Values from experiment

[measured] CsAlAs3H5O12 (Cc, Z = 4, 293 K, diffraction): unit cell volume = 1030 Å³
[measured] LuNiSb (F-43m, Z = 4, 295 K, powder X-ray diffraction): unit cell volume = 241 Å³
[measured] C7H6CoN4 (C2/c, Z = 4, 298 K, diffraction): unit cell volume = 864 Å³
[measured] Ti5O9 (P1, Z = 2, diffraction): unit cell volume = 295 Å³